DFT (r2SCAN) gives V2Os3Si2 [R3m] a DOS at EF with SOC of 0.06 per eV per atom and a cohesive energy including spin-orbit coupling of 6.42 eV/atom. DFT (r2SCAN) gives ZrSc₂ [C2/c] a volume per atom of 24 Å³ per atom. r2SCAN+rVV10 predicts that P63/mmc V2AlC(0001) on P3221 SiO2(01-11) (remark: this method failed a lab check: work of separation) has a work of separation W_sep of 2.44 J m-2. hybrid DFT (HSE06) predicts that SnAl₄BaTe₈ [C2] has a calculated min. direct gap of 2.37 eV and a calculated band gap with SOC of 1.92 eV. r2SCAN+rVV10 gives AlBa₂S₄ [P2₁/m] a real permittivity ε′ at 633 nm of 2.5 and an imaginary part of the dielectric constant at a wavelength of 633 nm of 0.37. hybrid DFT (HSE06) gives a vacant sulfur site in spinel Sc₂MgS₄ (remark: further charges may be stable) a (+2/0) CTL above the VBM of 2.34 eV and a (+2/0) CTL below the CBM of 0.29 eV. MACE-MPA-0 (machine-learned potential) predicts that a neutral La vacancy (14-fold site) in La3Cu4P4 [Immm] (33-atom cell, from the pure elements) (remark: doubtful: it relaxed to a cell whose proportions differ from the given one's by over 8%) has a ΔEf of 3.6 eV. r2SCAN+U gives Mn₃CuO₈ [R3̄m] a ΔEf of -1.4 eV/atom. DFT (r2SCAN) predicts that Ga₆Zn₆Mg [Immm] has a real permittivity ε′ at 633 nm of -47 and an imaginary part of the dielectric constant at a wavelength of 633 nm of 31. DFT (r2SCAN) gives InIr₂La₅ [I4/mcm] a magnetic moment of 0.1 μB per atom. DFT (r2SCAN) predicts that RhRuScGe [F4̄3m] has a bulk modulus K of 199 GPa. r2SCAN+rVV10 predicts that SrTiO₃(100) (Pm3̄m) covered by Nb(110) (Im3̄m) (remark: this method failed a lab check: work of separation) has a work of separation W_sep of 2.83 J m-2. r2SCAN+rVV10 gives Ti₄InTe₈ [R3m] a density-of-states mass of conduction electrons of 0.81 m₀, an effective density of states for electrons at T = 300 K of 1.8e+19 cm^-3, an E(next same-spin CB) − E(lowest CB) of 0.13 eV, a valence-band hole effective mass of 18 m₀, a hole density-of-states effective mass of 17 m₀ and an effective density of states in the valence band at 300 K of 1.7e+21 cm^-3. r2SCAN+rVV10 gives ordered GaSb₀.₅P₀.₅ [P4̄m2] (absolute temperature 600 K) a lattice thermal conductivity κL of an individual 100 nm crystallite along the a axis of 6.7 W m-1 K-1, an intragrain lattice thermal conductivity along b for a grain size of 100 nm of 6.7 W m-1 K-1 and a single-grain lattice thermal conductivity κl (c axis, 100 nm grain) of 4.9 W m-1 K-1. DFT (r2SCAN) gives CoScC₂ [P4/nmm] an elongation of the equilibrium crystal shape of 1, a Wulff shape flatness of 1, a Wulff-shape surface energy Σγ_hkl A_hkl/ΣA_hkl of 1.68 J m-2, a formation energy of a 5 nm nanoparticle of -0.204 eV/atom and a particle sphericity from the Wulff construction of 0.88. r2SCAN+rVV10 predicts that InAuSe₂ [I4̄2m] has a mean net atomic charge of Au from Bader analysis of -0.09 e, a mean net atomic charge of In from Bader analysis of 1.13 e and a mean net atomic charge of Se from Bader analysis of -0.52 e. DFT (r2SCAN) gives Sc₃Y₅As₈ [R3̄m] (remark: metallic, and in good metals electrons carry most of the heat) a ratio of bulk modulus to shear modulus of 1.46, a longitudinal sound velocity vL of 5.53 km s⁻¹, a S-wave velocity VS of 3.31 km s⁻¹, an average sound speed v_avg of 3.66 km s⁻¹, a characteristic Debye temperature Θ of 382 K and a minimal lattice thermal conductivity (k_min) of 0.83 W m-1 K-1. hybrid DFT (HSE06) predicts that NbMnMg₂O₆ [P1] has a max abs(m) in Mn atomic spheres of 3.31 μB. optPBE-vdW gives hexagonal GeSe a volume per atom of 26 Å³ per atom. Experiment gives GeSe (Pnma) a volume of 22.57 Å³/atom (diffraction). rVV10 predicts that substitutional bismuth on the selenium site (site 1 of 2) in SeS₂ [P1] (sublattice concentration 1/12) has a ⟨dNN⟩ (dopant site, 2-fold coordination) of 2.711 Å and a ΔV_atom/V_atom of -0.498 %. DFT (r2SCAN) gives In₇Cu₂La₃ [R3̄m] a first-neighbor distance r(Cu–In) of 2.68 Å, a nearest-neighbour In–In distance of 2.97 Å, a first-neighbor distance r(La–Cu) of 3.51 Å and a first-neighbor distance r(La–In) of 3.54 Å. DFT (r2SCAN) gives GdLa₇O₁₂ [I2₁2₁2₁] an effective density of states in the valence band at 300 K of 4.6e+20 cm^-3, a splitting between the top valence band and the next same-spin band of 0.00 eV and an energy distance to the opposite-spin VBM of 0.02 eV. r2SCAN+rVV10 predicts that C₇H₃NO₄Pb [P2₁/c] has a formation energy relative to the convex hull of 183 meV atom⁻¹, a cohesion energy of 5.56 eV/atom, a density of 3.42 g cm⁻³ and an energy of formation including the spin-orbit interaction of -0.526 eV/atom. CHGNet 0.3.0 (machine-learned potential) gives Pb₂GaNiO₆ [R3] a modulus of rigidity (Hill average) of 31.41 GPa, an E_Hill of 84.20 GPa, an elastic stiffness c11 of 158.6 GPa, an elastic stiffness c12 of 97.64 GPa, an elastic stiffness c13 of 56.10 GPa and an elastic stiffness c33 of 98.65 GPa.